Computed values

1. Ra$_{2}$Pd$_{2}$Ag in Immm, no. 71: r²SCAN+rVV10 E$_{f}$ -0.4 eV atom⁻¹
2. Al$_{3}$P$_{2}$N in P3m1, no. 156: PBEsol E$_{f}$ -0.6 eV atom⁻¹
3. Ba2Ca2Ni3C5 in C2/m: r2SCAN E$_{f}$ -0.2 eV atom⁻¹
4. KLiIn$_{2}$Sb$_{2}$ in P3m1, no. 156: r2SCAN E$_{f}$ -0.5 eV atom⁻¹
5. NiTe in R-3m: r²SCAN+rVV10 E$_{f}$ -0.1 eV atom⁻¹ [measured: NiTe (P63/mmc): formation enthalpy -39 kJ/mol, or -0.2 eV/atom (298 K)]
6. AlSiS$_{3}$ in P$\bar{3}$1m, no. 162: r²SCAN+D4 E$_{f}$ -0.9 eV atom⁻¹
7. ordered Ta$_{0.5}$Nb$_{0.5}$N in P$\bar{6}$m2, no. 187: LDA E$_{f}$ -1.6 eV atom⁻¹
8. ordered Cd$_{0.2}$Hg$_{0.8}$S in I$\bar{4}$m2, no. 119: PBE E$_{f}$ -0.2 eV atom⁻¹
9. NiMn$_{2}$Cl$_{6}$ in P$\bar{3}$1m, no. 162: PBE E$_{f}$ -1.0 eV atom⁻¹
10. Rb4SnO4 in P-1: r²SCANh E$_{f}$ -1.6 eV atom⁻¹
11. moncheite (PtTe$_{2}$): r²SCAN+D4 E$_{f}$ -0.4 eV atom⁻¹ [measured: formation enthalpy -81 kJ/mol (powder, 298.15 K, calorimetry)]
12. CaBiO$_{2}$I in I4mm, no. 107: r²SCAN+rVV10 E$_{f}$ -2.0 eV atom⁻¹
13. AgCuTi in P3m1: PET-OMat-S (machine-learned potential) E$_{f}$ 0.1 eV atom⁻¹
14. Sn$_{17}$GeSe$_{36}$ in P$\bar{3}$m1, no. 164: r²SCAN+rVV10 E$_{f}$ -0.4 eV atom⁻¹
15. NbSb$_{2}$ in C2/m, no. 12: PBE E$_{f}$ -0.3 eV atom⁻¹
16. Y$_{2}$Pb$_{5}$Sn in Pmmm, no. 47: r2SCAN E$_{f}$ -0.4 eV atom⁻¹
17. Ta2TcSbS6 in C2/m, no spin: optB86b-vdW E$_{f}$ -0.9 eV atom⁻¹
18. Li$_{2}$YScO$_{4}$ in P2$_{1}$/m, no. 11: r2SCAN E$_{f}$ -3.2 eV atom⁻¹
19. Sc$_{3}$Ni$_{2}$Al$_{3}$ in Cmcm, no. 63: PBE E$_{f}$ -0.5 eV atom⁻¹
20. AcH$_{2}$ in Fm$\bar{3}$m, no. 225: r2SCAN E$_{f}$ -0.7 eV atom⁻¹
21. K$_{5}$Ru$_{8}$P$_{9}$ in C2/m, no. 12: r²SCAN+rVV10 E$_{f}$ -0.7 eV atom⁻¹
22. Y$_{2}$Fe$_{3}$Os in R$\bar{3}$m, no. 166: PBE E$_{f}$ -0.2 eV atom⁻¹
23. trirutile-type Bi$_{2}$MgO$_{6}$: r2SCAN E$_{f}$ -1.4 eV atom⁻¹
24. ordered Cs$_{0.25}$K$_{0.75}$Br in Pm$\bar{3}$m, no. 221: LAK (remark: doubtful: it includes the strain energy of another functional's geometry) E$_{f}$ -2.1 eV atom⁻¹
25. tetragonal LaOCl in P4/nmm: r2SCAN E$_{f}$ -3.5 eV atom⁻¹ [measured: formation enthalpy -993.7 kJ/mol, or -3.433 eV/atom (powder, 298 K)]
26. Na$_{2}$Pd$_{4}$GeSb in Pmn2$_{1}$, no. 31: r2SCAN E$_{f}$ -0.4 eV atom⁻¹
27. Ta3Ru2Ga in P4/mmm: r2SCAN E$_{f}$ -0.3 eV atom⁻¹
28. h-BN in P6$_{3}$/mmc, no. 194: r²SCAN+D4 E$_{f}$ -1.4 eV atom⁻¹ [measured: formation enthalpy -254.4 kJ/mol (hexagonal, 298 K)]
29. Pb2BiCl in R-3m: r²SCAN+rVV10 E$_{f}$ -0.5 eV atom⁻¹
30. ThPd$_{2}$ in I4/mmm, no. 139: r²SCAN+rVV10 E$_{f}$ -0.9 eV atom⁻¹
31. ZrPtGe in F$\bar{4}$3m, no. 216: MACE-MPA-0 (machine-learned potential) E$_{f}$ -1.0 eV atom⁻¹
32. CsMnF$_{3}$ in R$\bar{3}$m, no. 166: r2SCAN E$_{f}$ -3.0 eV atom⁻¹